DFT results

TiHf5C5 in C2/m by r2SCAN meta-GGA → average volume per atom 13.2 Å³ per atom
PuY3Li3Se8 in R-3m by r2SCAN+rVV10 → average volume per atom 24.4 Å³ per atom
Ac2BaSbTe2 in P-3m1 by r2SCAN+rVV10 → average volume per atom 39.5 Å³ per atom
ScCaSb2 in I4/mmm by DFT-LDA → average volume per atom 26.3 Å³ per atom
PdRhAs in P4/nmm, uniaxially strained by +0.8% along [100] by r2SCAN meta-GGA → average volume per atom 15.6 Å³ per atom
NbTa2LaN6 in P21/c by r2SCAN meta-GGA → average volume per atom 13.1 Å³ per atom
Tl2CoPuCe6 in Fm-3m by r2SCAN meta-GGA → average volume per atom 26.5 Å³ per atom
YBiCoO6 in P312 by r2SCAN+U+rVV10 → average volume per atom 12.4 Å³ per atom
Ba2MgCd3Ge4 in C222 by HISS → average volume per atom 24.7 Å³ per atom
AuPdRhLa in Pmmm by r2SCAN meta-GGA → average volume per atom 18.8 Å³ per atom
AsSb in C2/m by DFT (PBEsol) → average volume per atom 25.3 Å³ per atom [measured: AsSb (R-3m): volume 25.35 Å³/atom (diffraction)]
InAlGa4N6 in Cmmm, uniaxially strained by -1.6% along [001] by r2SCAN meta-GGA → average volume per atom 9.8 Å³ per atom
Cu14ZnSi4 in I-42d by r2SCAN meta-GGA → average volume per atom 11.8 Å³ per atom
CdMg2S2Se in Cmc21 by r2SCAN meta-GGA → average volume per atom 24.6 Å³ per atom
VEuSiO5 in P-1 by r2SCAN+U → average volume per atom 11.7 Å³ per atom
C13H14N4O5 in P-1 by r2SCAN+rVV10 → average volume per atom 8.8 Å³ per atom
Al6CrHf in P4/mmm by r2SCAN meta-GGA → average volume per atom 15.9 Å³ per atom
AuCe2S4 in C2/m by r2SCAN+rVV10 → average volume per atom 25.3 Å³ per atom
Mn3MoO6 in R3 by r2SCAN meta-GGA → average volume per atom 11.1 Å³ per atom
NbS2 in R-3m by GFN1-xTB (tight binding) → average volume per atom 16.1 Å³ per atom
Ga2Zn2VZrHf2 in C222 by r2SCAN meta-GGA → average volume per atom 16.9 Å³ per atom
CdI2-type HfSe2 by r2SCAN+rVV10 → average volume per atom 25.2 Å³ per atom
C12H38CuN16O12 in P-1 by r2SCAN+rVV10 → average volume per atom 8.2 Å³ per atom
Ga2Se in P-3m1 by r2SCAN+rVV10 → average volume per atom 22.9 Å³ per atom
ZnMg2S2Te in Cmc21 by r2SCAN meta-GGA → average volume per atom 24.7 Å³ per atom
K4Cd4As2BiSb in I4mm by PET-MAD-S 1.6 (machine-learned potential) → average volume per atom 30.1 Å³ per atom
Ni3InSn2 in R32 by DFT (PBEsol) → average volume per atom 16.8 Å³ per atom
SnCuSb2 in I-42d, at 3 gigapascals by WC → average volume per atom 28.2 Å³ per atom
3R-NbSe2 by GFN1-xTB (tight binding) (remark: doubtful: it relaxed to a cell whose proportions differ from the given one's by over 8%) → average volume per atom 17.7 Å³ per atom [measured: volume 21.62 Å³/atom (diffraction)]
Ho2Ba3P4S16 in Pbcn by revPBE → average volume per atom 27.2 Å³ per atom [measured: volume 24.58 Å³/atom (293 K, diffraction)]
V3Nb6O11 in P-3m1 by r2SCAN+U → average volume per atom 11.9 Å³ per atom
Sn2CdPbSe4 in P2/m, uniaxially strained by -1.5% along [100] by r2SCAN+SOC → average volume per atom 26.6 Å³ per atom